Simulation summary

Crystal, Symmetry, Method, Néel temperature [K], Molecular-field ordering temperature [K], Asymptotic Curie temperature [K], Bandwidth of spin-wave excitations [meV], Maximum magnon propagation speed [km s⁻¹], Velocity of the slowest spin waves [km s⁻¹], measured
ZnRu2O6, "P42/mnm, No. 136", r2SCAN meta-GGA, 572, 870, -973, 201, 77, 55, -
Pb2CoTeO6, R-3, r²SCAN+U, 13, 31, -78, 9.8, 5.9, 0.89, Pb2CoTeO6 (hexagonal perovskite): Néel temperature = 16 K
monoclinic BiCrO3, -, r²SCAN+U, 67, 106, -96, 20, 7.8, 2.7, "Néel temperature = 110 K (monoclinic), Curie-Weiss temperature = -351 K (fitted between 250 and 400 K, from the magnetic susceptibility, on a polycrystal)"
Rb4K2Fe2O5, "C2/m, No. 12", r2SCAN meta-GGA, 45, 396, -399, 29, 14, 3.1, -